First-principles data

NiSi3P4 (space group I-42m)
functional: a learned potential, quasi-harmonic to first order, at constant pressure, on a structure that the potential relaxed and DFT didn't
heat capacity at constant pressure at 300 K by a learned potential: 160.8 J/(mol K)

RhAs3 (space group Im-3)
functional: a learned potential, quasi-harmonic to first order, at constant pressure, on a structure that the potential relaxed and DFT didn't
heat capacity at constant pressure at 300 K by a learned potential: 91.6 J/(mol K)

Cu2P (space group Fm-3m)
functional: a learned potential, quasi-harmonic to first order, at constant pressure, on a structure that the potential relaxed and DFT didn't
heat capacity at constant pressure at 300 K by a learned potential: 71.4 J/(mol K)

Li2FeAlO4 (space group P2/m)
functional: PET-OMat, quasi-harmonic to first order, at constant pressure (on a structure that the potential relaxed and DFT didn't)
heat capacity at constant pressure at 300 K by a learned potential: 154.4 J/(mol K)

PrW4C4 (space group I4/m)
functional: PET-OMat, quasi-harmonic to first order, at constant pressure (on a structure that the potential relaxed and DFT didn't)
heat capacity at constant pressure at 300 K by a learned potential: 178.2 J/(mol K)

CuCoMn2O6 (space group P1)
functional: PET-OMat, quasi-harmonic to first order, at constant pressure (on a structure that the potential relaxed and DFT didn't)
heat capacity at constant pressure at 300 K by a learned potential: 198 J/(mol K)

FePaO4 (space group I41/amd)
functional: PET-OMat, quasi-harmonic to first order, at constant pressure (on a structure that the potential relaxed and DFT didn't)
heat capacity at constant pressure at 300 K by a learned potential: 121.2 J/(mol K)

YbTiN2 (space group R-3m)
functional: PET-OMat, quasi-harmonic to first order, at constant pressure (on a structure that the potential relaxed and DFT didn't)
heat capacity at constant pressure at 300 K by a learned potential: 80.8 J/(mol K)

Mg4Pd2Cu3In (space group P4/mmm)
functional: a learned potential, quasi-harmonic to first order, at constant pressure, on a structure that the potential relaxed and DFT didn't
heat capacity at constant pressure at 300 K by a learned potential: 244 J/(mol K)

CaAgGe (space group P-62m)
functional: PET-OMAD, quasi-harmonic to first order, at constant pressure (on a structure that the potential relaxed and DFT didn't)
heat capacity at constant pressure at 300 K by a learned potential: 76.2 J/(mol K)

PrMg2PdZn2 (space group Amm2)
functional: a learned potential, quasi-harmonic to first order, at constant pressure, on a structure that the potential relaxed and DFT didn't
heat capacity at constant pressure at 300 K by a learned potential: 146.4 J/(mol K)

CaPdAs (space group P-62m)
functional: PET-OMAD, quasi-harmonic to first order, at constant pressure (on a structure that the potential relaxed and DFT didn't)
heat capacity at constant pressure at 300 K by a learned potential: 73.5 J/(mol K)

Ir3Zn2Ge (space group P-3m1)
functional: a learned potential, quasi-harmonic to first order, at constant pressure, on a structure that the potential relaxed and DFT didn't
heat capacity at constant pressure at 300 K by a learned potential: 144.6 J/(mol K)

SrHgPb (space group P63mc)
functional: PET-OMAD, quasi-harmonic to first order, at constant pressure (on a structure that the potential relaxed and DFT didn't)
heat capacity at constant pressure at 300 K by a learned potential: 77.7 J/(mol K)

Zr3Nb2Ga3B (space group P63/mcm)
functional: a learned potential, quasi-harmonic to first order, at constant pressure, on a structure that the potential relaxed and DFT didn't
heat capacity at constant pressure at 300 K by a learned potential: 206.1 J/(mol K)

Mg2Pd5CdBi2 (space group R3m)
functional: a learned potential, quasi-harmonic to first order, at constant pressure, on a structure that the potential relaxed and DFT didn't
heat capacity at constant pressure at 300 K by a learned potential: 254 J/(mol K)

LaPt3P (space group P4/nmm)
functional: a learned potential, quasi-harmonic to first order, at constant pressure, on a structure that the potential relaxed and DFT didn't
heat capacity at constant pressure at 300 K by a learned potential: 120.0 J/(mol K)

W2ReSi2 (space group P4/mbm)
functional: PET-OMat, quasi-harmonic to first order, at constant pressure (on a structure that the potential relaxed and DFT didn't)
heat capacity at constant pressure at 300 K by a learned potential: 111.0 J/(mol K)

SrPtP2 (space group Cmcm)
functional: PET-OMAD, quasi-harmonic to first order, at constant pressure (on a structure that the potential relaxed and DFT didn't)
heat capacity at constant pressure at 300 K by a learned potential: 91.6 J/(mol K)

Ta3Sb2 (space group R-3m)
functional: PET-OMAD, quasi-harmonic to first order, at constant pressure (on a structure that the potential relaxed and DFT didn't)
heat capacity at constant pressure at 300 K by a learned potential: 122.0 J/(mol K)

Hf2Si (space group I4/mcm)
functional: PET-OMAD, quasi-harmonic to first order, at constant pressure (on a structure that the potential relaxed and DFT didn't)
heat capacity at constant pressure at 300 K by a learned potential: 70.8 J/(mol K)

HoTlIn6 (space group P4/mmm)
functional: a learned potential, quasi-harmonic to first order, at constant pressure, on a structure that the potential relaxed and DFT didn't
heat capacity at constant pressure at 300 K by a learned potential: 205.6 J/(mol K)

V2Be3Si (space group Cmcm)
functional: PET-OMAD, quasi-harmonic to first order, at constant pressure (on a structure that the potential relaxed and DFT didn't)
heat capacity at constant pressure at 300 K by a learned potential: 112.8 J/(mol K)

Ni2Si5P7 (space group Imm2)
functional: a learned potential, quasi-harmonic to first order, at constant pressure, on a structure that the potential relaxed and DFT didn't
heat capacity at constant pressure at 300 K by a learned potential: 286 J/(mol K)

TbPO4 (space group Cmcm)
functional: PET-OMat, quasi-harmonic to first order, at constant pressure (on a structure that the potential relaxed and DFT didn't)
heat capacity at constant pressure at 300 K by a learned potential: 103.8 J/(mol K)
experiment: TbPO4 (I41/amd): heat capacity 105.3 J/(mol K) (298.15 K, fit to adiabatic calorimetry)

NaMo3Te3 (space group P63/m)
functional: a learned potential, quasi-harmonic to first order, at constant pressure, on a structure that the potential relaxed and DFT didn't
heat capacity at constant pressure at 300 K by a learned potential: 168.7 J/(mol K)